crystal	symmetry	case	theory	remark	result	experimental value
NbPt2	#71	-	r2SCAN+rVV10	-	density of states within about 0.4 eV of the Fermi energy 0.533 states/eV per atom	-
LaBiRu2O7	Imma	-	r2SCAN	-	elastic stiffness C11 300 GPa; elastic stiffness C12 122 GPa; elastic stiffness C13 146 GPa; elastic stiffness C22 315 GPa; elastic stiffness C23 134 GPa; elastic stiffness C33 294 GPa	-
WMoTeSe2S	#156	-	r2SCAN+rVV10	-	heat of formation -0.57 eV/atom	-
Na2Sc2RuO6	#12	-	r2SCAN shifted to the HSE06 gap	-	calculated onset energy in excess of the band gap E_g 0.05 eV; photon energy hν at the 10 per micron onset of direct absorption 3.53 eV; α at 589 nm (direct transitions only) 0.00 per μm; ideal solar cell efficiency η (thickness L = 0.5 μm, direct absorption) 7.1 %	-
La6Zn2C	#14	-	r2SCAN	-	occupation n_5d per La atom 2.3; mean energy of the filled lanthanum 5d states measured from the Fermi level -1.30 eV; occupation n_4f per La atom 0.1; mean energy of the filled lanthanum 4f states measured from the Fermi level -1.14 eV; occupation n_3d per Zn atom 9.9; mean energy of the filled zinc 3d states measured from the Fermi level -7.13 eV	-
MnCd3Se4	#111	-	HSE06	-	largest on-site spin moment 4.484 μ_B	-
Co2Ni2Pt	#12	-	r2SCAN	-	Co spin moment magnitude (with SOC) 2.06 μ_B; Ni spin moment magnitude (with SOC) 0.81 μ_B; Pt spin moment magnitude (with SOC) 0.37 μ_B; total spin moment (SOC included) 5.72 μB per formula unit	-
BiSb3Nb4O16	#1	-	r2SCAN+D3(BJ)	-	average electronic part of the relative permittivity 5.354; long-wavelength index of refraction (isotropic average) 2.314	-
YF3(111)–Rh(111) interface	-	-	r2SCAN+rVV10	this method failed a lab check: a work of adhesion's change between two substrates	interfacial work of separation 0.71 J/m²; interfacial work of adhesion (bounded above by 2γ of the metal) 0.71 J/m²; Young contact angle θ_Y 137 degrees	-
YMn6Sn4Ge2	#191	-	r2SCAN	-	occupation n_4d per Y atom 2.3; mean energy of the filled yttrium 4d states measured from the Fermi level -2.70 eV; occupation n_3d per Mn atom 5.7; mean energy of the filled manganese 3d states measured from the Fermi level -2.71 eV; occupation n_5s per Sn atom 1.5; mean energy of the filled tin 5s states measured from the Fermi level -7.56 eV	-
wurtz-stannite Ag2CdSiS4	-	-	r2SCAN	-	a-axis electron effective mass 0.22 mₑ; electron mass parallel to the c-axis 0.23 mₑ; electron effective mass along the b axis 0.25 mₑ	-
SnSiP	#63	119Sn nuclear gamma resonance (NGR) spectrum	r2SCAN+rVV10	-	isomer shift (IS) at the Sn site relative to CaSnO3 or SnO2 2.87 mm/s; Mössbauer quadrupole splitting of tin -0.77 mm/s; electric field gradient V_zz at Sn 8.11 ×10²¹ V/m²; tin electric field gradient (EFG) asymmetry parameter 0.95	-
Pm-3m Ti3InN(100) on Fm-3m ScSb(100)	-	-	r2SCAN+rVV10	-	interfacial work of separation 2.88 J/m²; minimum interfacial distance 2.23 Å; contact potential difference (CPD) -0.69 eV	-
CsVP2S7	#5	-	r2SCAN	-	net magnetization 0.00 μ_B/atom	-
Zr3S3Se2Te	P3m1	-2.4% biaxial strain in the (0001) plane	rVV10	-	lowest zone-center optical phonon frequency (negative if imaginary) 22.11 cm-1	-
ScPdGa2	#63	-	r2SCAN	-	interband ε_2 at 3 eV 12; interband ε_2 at 5 eV 8.9	-
wolframite-type MgWO4	#13	Mg vacancy (Vac_Mg) diffusion, ion charge: 2, path: the easiest that leads in all three directions	r2SCAN on a learned potential's paths	-	3D migration barrier 2.28 eV	-
Mg8RhZn2	#12	-	r2SCAN	-	electronic density of states at the Fermi level N(E_F) 0.36 per eV per atom	-
monolayer arsenene on Ru(10-11)	-	-	r2SCAN+rVV10	the sheet didn't stay whole	work of adhesion W_adh for rigid separation 3.38 J/m²; interface distance d 1.89 Å; contact work function 5.05 eV; sheet-induced vacuum level shift -0.578 eV	-
Ag2Ga5Al5	C2/m	-	r2SCAN	-	interband ε_2 at 0.5 eV 188; interband ε_2 at 0.75 eV 137; interband ε_2 at 1 eV 95; interband ε_2 at 1.25 eV 66; interband ε_2 at 1.5 eV 43; interband ε_2 at 2 eV 24	-
Cu2HgGeTeS3	#8	-	HSE06+D3	-	heat of formation -0.31 eV/atom	-
Cs3TaSe2Po2	#42	-	PBEsol	-	lowest zone-center optical phonon frequency (negative if imaginary) 26.07 cm-1; average electronic part of the relative permittivity 4.603; long-wavelength index of refraction (isotropic average) 2.146	-
BaAg(SO4)2	#12	-	r2SCAN	-	theoretical density 4.01 g/cm^3; formation energy with respect to competing phases 41 meV per atom; crystal binding energy relative to isolated atoms 4.46 eV/atom	-
ScN	#187	-	PBEsol	without LO-TO splitting	highest-frequency Γ mode without LO–TO splitting 330 cm-1	ScN (Fm-3m): highest zone-centre phonon = 340.7 cm⁻¹ (film, spectroscopic ellipsometry)